Calculated properties

Formula, Symmetry, Functional, Remark, Pugh's ratio B/G, Longitudinal sound velocity [km/s], S-wave velocity VS [km/s], vm [km/s], T_Debye [K], "κL,min [W/mK]", experiment
potassium lutetium double phosphate, No. 11, r2SCAN, -, 1.47, 4.95, 2.96, 3.28, 401, 1.0, -
YPd₅Au₂, No. 139, r2SCAN, "metallic, and in good metals electrons carry most of the heat", 3.24, 4.09, 1.91, 2.15, 251, 0.67, -
LaNi₄Sn₂, No. 140, r2SCAN, "metallic, and in good metals electrons carry most of the heat", 3.42, 4.52, 2.07, 2.33, 272, 0.74, -
Y₄Te₃Se₄, No. 12, r2SCAN+rVV10, -, 1.97, 3.98, 2.19, 2.44, 235, 0.49, -
YPd₂Zn₉, No. 141, r2SCAN, "metallic, and in good metals electrons carry most of the heat", 3.76, 4.32, 1.91, 2.16, 258, 0.73, -
C₁₂H₃₂Cl₂CuN₄O₈, No. 2, r2SCAN+rVV10, -, 2.97, 3.38, 1.63, 1.83, 268, 0.89, -
SrPd₄AlSn₂, No. 166, r2SCAN, "metallic, and in good metals electrons carry most of the heat", 2.75, 3.84, 1.90, 2.14, 234, 0.58, -
CaMgSi2O6, C2/c, r2SCAN, -, 1.98, 7.14, 3.92, 4.37, 561, 1.5, "longitudinal speed of sound = 7860 m/s (diopside, isotropic Voigt-Reuss-Hill average from single-crystal elastic constants), transverse speed of sound = 4.39 km/s (diopside, mean value for mineral), mean speed of sound = 4.989 km/s (measured elastic constants), Debye temperature = 662 K (298 K, from elastic constants)"
Ca₂Al₃Ge, No. 166, r2SCAN, "metallic, and in good metals electrons carry most of the heat", 1.35, 6.27, 3.82, 4.22, 458, 1.0, -
Ba₃Sr₃In₂Ga, No. 189, r2SCAN, "metallic, and in good metals electrons carry most of the heat", 2.37, 2.65, 1.38, 1.54, 132, 0.25, -
Y₃Sc₂S₇, No. 12, r2SCAN, "metallic, and in good metals electrons carry most of the heat", 1.89, 6.23, 3.47, 3.87, 416, 0.96, -
BaRuTeO₆, No. 149, r2SCAN, -, 2.49, 5.21, 2.67, 2.99, 357, 0.95, -